DFT results

formula  space group  case  lab value  functional  result
ordered Ga₀.₇₅Al₀.₂₅Sb  #160  -  -  PET-OMAD-S (machine-learned potential)  lowest optical phonon at the zone centre (negative if imaginary) 36.11 cm⁻¹; mean linear thermal expansion coefficient at 300 K 6.866 10⁻⁶/K; thermal expansion coefficient across the c axis at 300 K 7.309 10⁻⁶/K; thermal expansion coefficient along the c axis at 300 K 5.980 10⁻⁶/K; mean Grüneisen parameter at 300 K 0.728; heat capacity at constant pressure at 300 K 47.36 J/(mol K)
BInNP  #156  -  -  DFT (PBEsol)  lowest optical phonon at the zone centre (negative if imaginary) 128.0 cm⁻¹; mean linear thermal expansion coefficient at 300 K 4.355 10⁻⁶/K; thermal expansion coefficient across the c axis at 300 K 5.154 10⁻⁶/K; thermal expansion coefficient along the c axis at 300 K 2.757 10⁻⁶/K; mean Grüneisen parameter at 300 K 0.822; heat capacity at constant pressure at 300 K 70.84 J/(mol K)
chalcopyrite CuInSe2  I-42d  -  linear thermal expansion coefficient 6.6 10⁻⁶/K (chalcopyrite, 300 K), standard entropy 163 J/(mol K) (298 K, EMF)  DFT (PBEsol)  lowest optical phonon at the zone centre (negative if imaginary) 55.03 cm⁻¹; mean linear thermal expansion coefficient at 300 K 6.676 10⁻⁶/K; mean Grüneisen parameter at 300 K 0.763; heat capacity at constant pressure at 300 K 95.96 J/(mol K); entropy at 298.15 K 158.72 J/(mol K)
2H-aluminum nitride (AlN)  -  -  linear thermal expansion coefficient 5.7 10⁻⁶/K (approximate design value), linear thermal expansion coefficient 5.3 10⁻⁶/K (wurtzite, in the basal plane, 293 to 1073 K, X-ray diffraction), linear thermal expansion coefficient 4.2 10⁻⁶/K (along c, 293 to 1073 K), heat capacity 29.2 J/(mol K)  DFT (PBEsol)  lowest optical phonon at the zone centre (negative if imaginary) 235.5 cm⁻¹; mean linear thermal expansion coefficient at 300 K 2.967 10⁻⁶/K; thermal expansion coefficient across the c axis at 300 K 3.173 10⁻⁶/K; thermal expansion coefficient along the c axis at 300 K 2.554 10⁻⁶/K; mean Grüneisen parameter at 300 K 0.741; heat capacity at constant pressure at 300 K 30.60 J/(mol K)
Cu₂As (copper arsenide)  #129  -  -  PET-OMAD-S (machine-learned potential)  lowest optical phonon at the zone centre (negative if imaginary) 71.52 cm⁻¹; mean linear thermal expansion coefficient at 300 K 18.20 10⁻⁶/K; mean Grüneisen parameter at 300 K 2.153; heat capacity at constant pressure at 300 K 74.52 J/(mol K); entropy at 298.15 K 115.68 J/(mol K)
AlAsB₂P₂  #119  -  -  PET-OMAD-S (machine-learned potential)  lowest optical phonon at the zone centre (negative if imaginary) 144.6 cm⁻¹; mean linear thermal expansion coefficient at 300 K 4.151 10⁻⁶/K; mean Grüneisen parameter at 300 K 0.739; heat capacity at constant pressure at 300 K 109.56 J/(mol K); entropy at 298.15 K 99.54 J/(mol K)
ordered GaAs₀.₇₅Sb₀.₂₅  #156  -  -  PET-OMAD-S (machine-learned potential)  lowest optical phonon at the zone centre (negative if imaginary) 38.69 cm⁻¹; mean linear thermal expansion coefficient at 300 K 5.584 10⁻⁶/K; thermal expansion coefficient across the c axis at 300 K 3.930 10⁻⁶/K; thermal expansion coefficient along the c axis at 300 K 8.893 10⁻⁶/K; mean Grüneisen parameter at 300 K 0.603; heat capacity at constant pressure at 300 K 47.16 J/(mol K)
antiperovskite Ca₃NSb  -  -  -  DFT (PBEsol)  lowest optical phonon at the zone centre (negative if imaginary) 112.1 cm⁻¹; mean linear thermal expansion coefficient at 300 K 12.59 10⁻⁶/K; mean Grüneisen parameter at 300 K 1.391; heat capacity at constant pressure at 300 K 115.15 J/(mol K); entropy at 298.15 K 151.20 J/(mol K)
MoAl5  P6322  -  -  DFT (PBEsol)  lowest optical phonon at the zone centre (negative if imaginary) 148.7 cm⁻¹; mean linear thermal expansion coefficient at 300 K 10.32 10⁻⁶/K; thermal expansion coefficient across the c axis at 300 K 10.78 10⁻⁶/K; thermal expansion coefficient along the c axis at 300 K 9.404 10⁻⁶/K; mean Grüneisen parameter at 300 K 1.628; heat capacity at constant pressure at 300 K 134.22 J/(mol K)
SiGe  P3m1  -  -  PET-OMAD-S (machine-learned potential)  lowest optical phonon at the zone centre (negative if imaginary) 66.23 cm⁻¹; mean linear thermal expansion coefficient at 300 K 3.550 10⁻⁶/K; thermal expansion coefficient across the c axis at 300 K 2.975 10⁻⁶/K; thermal expansion coefficient along the c axis at 300 K 4.700 10⁻⁶/K; mean Grüneisen parameter at 300 K 0.478; heat capacity at constant pressure at 300 K 43.32 J/(mol K)
Ga₂NP  #156  -  -  PET-OMAD-S (machine-learned potential)  lowest optical phonon at the zone centre (negative if imaginary) 90.56 cm⁻¹; mean linear thermal expansion coefficient at 300 K 5.508 10⁻⁶/K; thermal expansion coefficient across the c axis at 300 K 2.287 10⁻⁶/K; thermal expansion coefficient along the c axis at 300 K 11.95 10⁻⁶/K; mean Grüneisen parameter at 300 K 0.804; heat capacity at constant pressure at 300 K 82.80 J/(mol K)
calcite-type scandium borate (ScBO3)  -  -  linear thermal expansion coefficient 1.24 10⁻⁶/K (calcite type, in the basal plane, 298 K)  DFT (PBEsol)  lowest optical phonon at the zone centre (negative if imaginary) 175.2 cm⁻¹; mean linear thermal expansion coefficient at 300 K 4.694 10⁻⁶/K; mean Grüneisen parameter at 300 K 0.880; heat capacity at constant pressure at 300 K 80.00 J/(mol K); entropy at 298.15 K 69.30 J/(mol K)
intermetallic HfPd₂Li  #225  -  -  PET-OMAD-S (machine-learned potential)  lowest optical phonon at the zone centre (negative if imaginary) 122.3 cm⁻¹; mean linear thermal expansion coefficient at 300 K 11.33 10⁻⁶/K; mean Grüneisen parameter at 300 K 1.747; heat capacity at constant pressure at 300 K 93.84 J/(mol K); entropy at 298.15 K 145.84 J/(mol K)
L10 IrNb  -  -  -  PET-OMAD-S (machine-learned potential)  lowest optical phonon at the zone centre (negative if imaginary) 148.9 cm⁻¹; mean linear thermal expansion coefficient at 300 K 8.532 10⁻⁶/K; thermal expansion coefficient across the c axis at 300 K 5.227 10⁻⁶/K; thermal expansion coefficient along the c axis at 300 K 15.14 10⁻⁶/K; mean Grüneisen parameter at 300 K 2.514; heat capacity at constant pressure at 300 K 48.82 J/(mol K)
calcium fluoride (CaF2)  #225  at p = 16 GPa  CaF2 (Fm-3m) at ambient pressure: linear thermal expansion coefficient 19.5 10⁻⁶/K, Grüneisen parameter 1.83 (298 K), standard entropy 68.5 J/(mol K) (298 K); CaF2 (fluorite, Fm-3m) at ambient pressure: heat capacity 66.9 J/(mol K) (single crystal, 296.5 K)  PET-OMAD-S (machine-learned potential)  lowest optical phonon at the zone centre (negative if imaginary) 347.2 cm⁻¹; mean linear thermal expansion coefficient at 300 K 8.949 10⁻⁶/K; mean Grüneisen parameter at 300 K 1.446; heat capacity at constant pressure at 300 K 62.07 J/(mol K); entropy at 298.15 K 55.71 J/(mol K)
BeTaSi (beryllium tantalum silicide)  #194  -  -  DFT (PBEsol)  lowest optical phonon at the zone centre (negative if imaginary) 112.9 cm⁻¹; mean linear thermal expansion coefficient at 300 K 7.899 10⁻⁶/K; mean Grüneisen parameter at 300 K 1.758; heat capacity at constant pressure at 300 K 59.43 J/(mol K); entropy at 298.15 K 65.40 J/(mol K)
palladinite (palladium oxide) (PdO)  -  at p = 15 GPa  PdO (P42/mmc) at ambient pressure: heat capacity 31.4 J/(mol K) (298 K), standard entropy 38.9 J/(mol K) (298.15 K)  DFT (PBEsol)  lowest optical phonon at the zone centre (negative if imaginary) 163.1 cm⁻¹; mean Grüneisen parameter at 300 K 0.812; heat capacity at constant pressure at 300 K 36.64 J/(mol K); entropy at 298.15 K 37.92 J/(mol K)
CHfN₂Ti₂  #139  -  -  DFT (PBEsol)  lowest optical phonon at the zone centre (negative if imaginary) 188.1 cm⁻¹; mean linear thermal expansion coefficient at 300 K 7.475 10⁻⁶/K; mean Grüneisen parameter at 300 K 2.024; heat capacity at constant pressure at 300 K 115.92 J/(mol K); entropy at 298.15 K 107.70 J/(mol K)
intermetallic AgAl  #141  -  -  PET-OMAD-S (machine-learned potential)  lowest optical phonon at the zone centre (negative if imaginary) 109.1 cm⁻¹; mean linear thermal expansion coefficient at 300 K 25.26 10⁻⁶/K; thermal expansion coefficient across the c axis at 300 K 29.89 10⁻⁶/K; thermal expansion coefficient along the c axis at 300 K 16.00 10⁻⁶/K; mean Grüneisen parameter at 300 K 3.083; heat capacity at constant pressure at 300 K 50.48 J/(mol K)
intermetallic CaMg₂Bi₂  #164  -  -  PET-OMAD-S (machine-learned potential)  lowest optical phonon at the zone centre (negative if imaginary) 57.94 cm⁻¹; mean linear thermal expansion coefficient at 300 K 18.40 10⁻⁶/K; thermal expansion coefficient across the c axis at 300 K 14.06 10⁻⁶/K; thermal expansion coefficient along the c axis at 300 K 27.08 10⁻⁶/K; mean Grüneisen parameter at 300 K 1.459; heat capacity at constant pressure at 300 K 122.45 J/(mol K)
BInP₂  #160  -  -  PET-OMAD-S (machine-learned potential)  lowest optical phonon at the zone centre (negative if imaginary) 102.4 cm⁻¹; mean linear thermal expansion coefficient at 300 K 4.678 10⁻⁶/K; thermal expansion coefficient across the c axis at 300 K 5.683 10⁻⁶/K; thermal expansion coefficient along the c axis at 300 K 2.669 10⁻⁶/K; mean Grüneisen parameter at 300 K 0.620; heat capacity at constant pressure at 300 K 81.04 J/(mol K)
D022 titanium trialuminide (TiAl3)  -  -  linear thermal expansion coefficient 10.65 10⁻⁶/K (293 to 1143 K), linear thermal expansion coefficient 13.5 10⁻⁶/K, linear thermal expansion coefficient 14 10⁻⁶/K, heat capacity 98.38 J/(mol K) (298 K)  PET-OMAD-S (machine-learned potential)  lowest optical phonon at the zone centre (negative if imaginary) 200.6 cm⁻¹; mean linear thermal expansion coefficient at 300 K 13.37 10⁻⁶/K; thermal expansion coefficient across the c axis at 300 K 12.30 10⁻⁶/K; thermal expansion coefficient along the c axis at 300 K 15.51 10⁻⁶/K; mean Grüneisen parameter at 300 K 1.714; heat capacity at constant pressure at 300 K 90.00 J/(mol K)
epsilon-FeSi  P213  at 4 GPa  FeSi (P213) at ambient pressure: linear thermal expansion coefficient 12.7 10⁻⁶/K (293 to 1343 K), heat capacity 11.4 cal/(mol K) (298 K), standard entropy 11 cal/(mol K) (298 K)  DFT (PBEsol)  lowest optical phonon at the zone centre (negative if imaginary) 216.4 cm⁻¹; mean linear thermal expansion coefficient at 300 K 6.397 10⁻⁶/K; mean Grüneisen parameter at 300 K 1.552; heat capacity at constant pressure at 300 K 41.06 J/(mol K); entropy at 298.15 K 35.74 J/(mol K)
hexagonal zinc sulfide (ZnS)  -  -  linear thermal expansion coefficient 6.2 10⁻⁶/K (wurtzite 2H, 298 K, average coefficient); ZnS (phase not stated): Grüneisen parameter 0.63 (298 K), heat capacity 46.02 J/(mol K) (298 K)  PET-OMAD-S (machine-learned potential)  lowest optical phonon at the zone centre (negative if imaginary) 71.43 cm⁻¹; mean linear thermal expansion coefficient at 300 K 8.506 10⁻⁶/K; thermal expansion coefficient across the c axis at 300 K 8.646 10⁻⁶/K; thermal expansion coefficient along the c axis at 300 K 8.226 10⁻⁶/K; mean Grüneisen parameter at 300 K 0.984; heat capacity at constant pressure at 300 K 45.34 J/(mol K)